Computed values

foordite SnNb2O6 / HSE06 / computed least direct gap: 2.63 eV / computed band gap with spin-orbit coupling: 2.50 eV; vs lab value: optical gap = 2.33 eV (roughly, with about 2.45 eV in most powders from a flux, at an unstated temperature, by diffuse reflectance)